DFT results

With r2SCAN+U, we obtain for FeSr<sub>2</sub>O<sub>3</sub>Cl (space group P4/nmm) (at T = 600 K) a lattice heat conductivity of 2.0 W/(m K), a κ<sub>L</sub> (isotopically pure) of 2.0 W/(m K), a lattice thermal conductivity κ<sub>L</sub> for 100 nm grains of 1.8 W/(m K), a thermal diffusivity due to phonons of 0.81 mm²/s, an isochoric heat capacity per unit volume of 2.50 MJ/(m³ K) and an anharmonic phonon line width in % of frequency (heat-capacity-weighted average) of 7.0.
Calculations on Ba<sub>2</sub>UO<sub>10</sub>P<sub>2</sub> (space group P-1) (at T = 300 K) with DFT-r2SCAN yield a κ<sub>L</sub>,a of 1.2 W/(m K), a κ<sub>lat</sub> (b axis) of 1.1 W/(m K) and a κ<sub>L</sub> along c of 1.1 W/(m K).
Calculations on strontium zirconium selenide (SrZrSe<sub>3</sub>) (space group Pnma) (at T = 600 K) with r2SCAN+rVV10 yield a κ<sub>L</sub>,a of 0.70 W/(m K), a κ<sub>lat</sub> (b axis) of 1.6 W/(m K) and a κ<sub>L</sub> along c of 0.61 W/(m K).
With DFT-r2SCAN, we obtain for ZrPt<sub>2</sub>Ba<sub>3</sub>O<sub>9</sub> (space group P6<sub>3</sub>/mmc) (at T = 600 K) a lattice heat conductivity of 1.9 W/(m K), a κ<sub>L</sub> (isotopically pure) of 1.9 W/(m K), a lattice thermal conductivity κ<sub>L</sub> for 100 nm grains of 1.7 W/(m K), a thermal diffusivity due to phonons of 0.69 mm²/s, an isochoric heat capacity per unit volume of 2.72 MJ/(m³ K) and an anharmonic phonon line width in % of frequency (heat-capacity-weighted average) of 4.4.
Calculations on PtNi<sub>7</sub>Si<sub>8</sub> (space group P-1) (at T = 600 K) with DFT-r2SCAN (remark: metallic, and in good metals electrons carry most of the heat; the lattice part leaves out scattering by electrons, so may be too high) yield a κ<sub>L</sub>,a of 2.6 W/(m K), a κ<sub>lat</sub> (b axis) of 2.6 W/(m K) and a κ<sub>L</sub> along c of 2.4 W/(m K).
With DFT-r2SCAN, we obtain for Sc<sub>2</sub>ZnSe<sub>4</sub> spinel (at T = 600 K) a lattice heat conductivity of 3.2 W/(m K), a κ<sub>L</sub> (isotopically pure) of 3.2 W/(m K), a lattice thermal conductivity κ<sub>L</sub> for 100 nm grains of 2.1 W/(m K), a thermal diffusivity due to phonons of 1.9 mm²/s, an isochoric heat capacity per unit volume of 1.72 MJ/(m³ K) and an anharmonic phonon line width in % of frequency (heat-capacity-weighted average) of 3.3.
Calculations on Ti<sub>2</sub>Y<sub>2</sub>O<sub>5</sub>Se<sub>2</sub> (space group I4/mmm) (at T = 600 K) with DFT-r2SCAN yield a κ<sub>L</sub>,a of 3.7 W/(m K), a κ<sub>lat</sub> (b axis) of 3.7 W/(m K) and a κ<sub>L</sub> along c of 1.6 W/(m K).
With DFT-r2SCAN, we obtain for olivine-type Mn<sub>2</sub>GeSe<sub>4</sub> (at T = 300 K) a κ<sub>L</sub>,a of 1.1 W/(m K), a κ<sub>lat</sub> (b axis) of 1.6 W/(m K) and a κ<sub>L</sub> along c of 2.1 W/(m K).
With DFT-r2SCAN, we obtain for ordered Sr<sub>0.5</sub>Ca<sub>0.5</sub>F<sub>2</sub> (space group P4/mmm) (at T = 300 K) a lattice heat conductivity of 5.9 W/(m K), a κ<sub>L</sub> (isotopically pure) of 5.9 W/(m K), a lattice thermal conductivity κ<sub>L</sub> for 100 nm grains of 4.3 W/(m K), a thermal diffusivity due to phonons of 2.4 mm²/s, an isochoric heat capacity per unit volume of 2.50 MJ/(m³ K) and an anharmonic phonon line width in % of frequency (heat-capacity-weighted average) of 3.3. Experimentally, Sr0.5Ca0.5F2 (alloy, Fm-3m) has a thermal conductivity of 3.38 W/(m K) (295 K).
Calculations on RuO<sub>5</sub>P (space group C2/c) (at T = 300 K) with DFT-r2SCAN yield a κ<sub>L</sub>,a of 14 W/(m K), a κ<sub>lat</sub> (b axis) of 4.3 W/(m K) and a κ<sub>L</sub> along c of 14 W/(m K).
With DFT-r2SCAN, we obtain for MgCa<sub>2</sub>S<sub>3</sub> (space group P-3m1) (at T = 600 K) a lattice heat conductivity of 4.0 W/(m K), a κ<sub>L</sub> (isotopically pure) of 4.1 W/(m K), a lattice thermal conductivity κ<sub>L</sub> for 100 nm grains of 3.5 W/(m K), a thermal diffusivity due to phonons of 2.1 mm²/s, an isochoric heat capacity per unit volume of 1.91 MJ/(m³ K) and an anharmonic phonon line width in % of frequency (heat-capacity-weighted average) of 3.5.
Calculations on NiAs-type magnesium selenide (at T = 300 K) with DFT-r2SCAN yield a κ<sub>L</sub>,a of 4.3 W/(m K), a κ<sub>lat</sub> (b axis) of 4.3 W/(m K) and a κ<sub>L</sub> along c of 6.1 W/(m K).
Calculations on ScAsO3 (space group R3m) (at 600 K) with DFT-r2SCAN yield a κ<sub>L</sub>,a of 6.0 W/(m K), a κ<sub>lat</sub> (b axis) of 6.0 W/(m K) and a κ<sub>L</sub> along c of 4.3 W/(m K).
With DFT-r2SCAN, we obtain for TiCrNiS<sub>4</sub> (space group Imma) (at T = 300 K) (remark: metallic, and in good metals electrons carry most of the heat; the lattice part leaves out scattering by electrons, so may be too high) a κ<sub>L</sub>,a of 6.0 W/(m K), a κ<sub>lat</sub> (b axis) of 8.0 W/(m K) and a κ<sub>L</sub> along c of 5.7 W/(m K).
Calculations on zinc hexafluorostannate (ZnSnF<sub>6</sub>) (space group R-3) (at T = 300 K) with DFT-r2SCAN yield a κ<sub>L</sub>,a of 4.5 W/(m K), a κ<sub>lat</sub> (b axis) of 4.5 W/(m K) and a κ<sub>L</sub> along c of 6.7 W/(m K).
With r2SCAN+rVV10, we obtain for γ-In2Se3 (space group P61) (at 600 K) a lattice heat conductivity of 0.70 W/(m K), a κ<sub>L</sub> (isotopically pure) of 0.70 W/(m K), a lattice thermal conductivity κ<sub>L</sub> for 100 nm grains of 0.53 W/(m K), a thermal diffusivity due to phonons of 0.49 mm²/s, an isochoric heat capacity per unit volume of 1.42 MJ/(m³ K) and an anharmonic phonon line width in % of frequency (heat-capacity-weighted average) of 6.9.
With DFT-r2SCAN, we obtain for CaMn2As2 (space group P-3m1) (at 600 K) a lattice heat conductivity of 3.3 W/(m K), a κ<sub>L</sub> (isotopically pure) of 3.3 W/(m K), a lattice thermal conductivity κ<sub>L</sub> for 100 nm grains of 2.5 W/(m K), a thermal diffusivity due to phonons of 1.7 mm²/s, an isochoric heat capacity per unit volume of 1.90 MJ/(m³ K) and an anharmonic phonon line width in % of frequency (heat-capacity-weighted average) of 2.0.
With DFT-r2SCAN, we obtain for SnHg<sub>2</sub>SiP<sub>4</sub> (space group I-4) (at T = 600 K) a κ<sub>L</sub>,a of 0.90 W/(m K), a κ<sub>lat</sub> (b axis) of 0.90 W/(m K) and a κ<sub>L</sub> along c of 0.82 W/(m K).
Calculations on CuErBaS<sub>3</sub> (space group Cmcm) (at T = 300 K) with DFT-r2SCAN yield a κ<sub>L</sub>,a of 4.2 W/(m K), a κ<sub>lat</sub> (b axis) of 1.9 W/(m K) and a κ<sub>L</sub> along c of 2.5 W/(m K).
With r2SCAN+rVV10, we obtain for CaAl2Si2-type Mg<sub>2</sub>BaAs<sub>2</sub> (at T = 300 K) a κ<sub>L</sub>,a of 7.2 W/(m K), a κ<sub>lat</sub> (b axis) of 7.2 W/(m K) and a κ<sub>L</sub> along c of 5.8 W/(m K).
Calculations on Cu<sub>2</sub>PO<sub>4</sub> (space group P-1) (at T = 300 K) with DFT-r2SCAN yield a lattice heat conductivity of 1.6 W/(m K), a κ<sub>L</sub> (isotopically pure) of 1.6 W/(m K), a lattice thermal conductivity κ<sub>L</sub> for 100 nm grains of 1.4 W/(m K), a thermal diffusivity due to phonons of 0.63 mm²/s and an isochoric heat capacity per unit volume of 2.51 MJ/(m³ K).
With DFT-r2SCAN, we obtain for Ga<sub>4</sub>MnZnS<sub>8</sub> (space group C2) (at T = 600 K) a κ<sub>L</sub>,a of 4.4 W/(m K), a κ<sub>lat</sub> (b axis) of 6.2 W/(m K) and a κ<sub>L</sub> along c of 4.0 W/(m K).
Calculations on Ni<sub>2</sub>La<sub>2</sub>O<sub>5</sub> (space group P4<sub>2</sub>/m) (at T = 600 K) with r2SCAN+U yield a lattice heat conductivity of 5.0 W/(m K), a κ<sub>L</sub> (isotopically pure) of 5.0 W/(m K), a lattice thermal conductivity κ<sub>L</sub> for 100 nm grains of 3.6 W/(m K), a thermal diffusivity due to phonons of 1.7 mm²/s, an isochoric heat capacity per unit volume of 2.96 MJ/(m³ K) and an anharmonic phonon line width in % of frequency (heat-capacity-weighted average) of 2.2.
Calculations on Al<sub>2</sub>Ag<sub>2</sub>SeS<sub>3</sub> (space group C2) (at T = 300 K) with DFT-r2SCAN yield a lattice heat conductivity of 0.87 W/(m K), a κ<sub>L</sub> (isotopically pure) of 0.87 W/(m K), a lattice thermal conductivity κ<sub>L</sub> for 100 nm grains of 0.73 W/(m K), a thermal diffusivity due to phonons of 0.52 mm²/s, an isochoric heat capacity per unit volume of 1.68 MJ/(m³ K) and an anharmonic phonon line width in % of frequency (heat-capacity-weighted average) of 4.4.